First-principles data

PBEsol, from the optical spectrum run on L12 GePt₃, wavelength: 800, thickness: 10 finished: plasma energy of the free electrons = 2.87 eV
r²SCAN run on Ba2O(O2) in P4mm finished: largest coupling of a shear thickness vibration = 0.1 %
r2SCAN+U run on lithium cobalt dioxide in Pna2₁ finished: density = 3.77 g/cm³; vs expt.: LiCoO2 (R-3m): density 5010 kg/m³, or 5.01 g/cm³ (298 K)
PET-OMAD-S (machine-learned potential) run on tetragonal palladium difluoride finished: volume = 13.4 Å³/atom; vs expt.: volume 13.87 Å³/atom (diffraction)
r²SCAN run on La₃P₂Pd₃Sb in Cmcm finished: volume = 22.7 Å³/atom
PET-OMat-S (machine-learned potential) run on cubic zinc monosulfide, biaxial ε∥ = +3%, (001) plane finished: mean lattice thermal conductivity at 300 K = 23.59 W/(m K), lattice thermal conductivity across the c axis at 300 K = 23.40 W/(m K), lattice thermal conductivity along the c axis at 300 K = 23.95 W/(m K), mean lattice thermal conductivity at 300 K with a single isotope of each element = 24.94 W/(m K); vs expt.: ZnS (cubic, F-43m): thermal conductivity 27 W/(m K) (single crystal, undoped); unstrained ZnS (F-43m): thermal conductivity 27 W/(m K) (300 K), thermal conductivity 27 W/(m K) (m-ZnS grade)
PBE run on Br₃Hf₂S₄Sb in P3̄ finished: density = 4.21 g/cm³, energy above competing phases = 1 meV/atom, cohesive energy = 4.39 eV/atom
PBE run on ordered In₀.₆Ga₀.₄Sb(100) surface in C2, film thickness 10.1 Å finished: surface electron affinity = 4.01 eV
r²SCAN run on AgKO₄Y₂ in C2/m finished: calculated band gap = 2.60 eV
HSE06+D3 run on CuAu-I Ga₀.₅Al₀.₅As finished: calculated band gap = 1.96 eV
PBE run on B2 AlPt in Pm-3m finished: volume = 14.7 Å³/atom
r²SCAN run on Gd2AsF3 in P-3m1 finished: net moment = 0.00 μB/atom
PBEsol run on L12 scandium trialuminide finished: density of states within about 0.2 eV of the Fermi level = 0.316 states/eV per atom, mean Fermi velocity = 7.516 10⁵ m/s, Drude plasma energy (mean over directions) = 5.751 eV, resistivity times mean free path, ρλ (mean over directions) = 13.13 10⁻¹⁶ Ω m²
r2SCAN+rVV10 run on PbI2 in P63/mmc finished: volume = 41.8 Å³/atom; vs expt.: PbI2 (R-3m): volume 41.84 Å³/atom (diffraction)
PBEsol run on high-temperature clinoenstatite (magnesium metasilicate) finished: calculated smallest direct gap = 4.735 eV; vs expt.: MgSiO3 (enstatite, Pbca): band gap 8.8 eV (300 K, normal-incidence specular reflectance)
LDA run on C₂SiTi in Cm finished: calculated widest gap near the Fermi level = 0.806 eV, calculated gap between filled and empty levels = 0.806 eV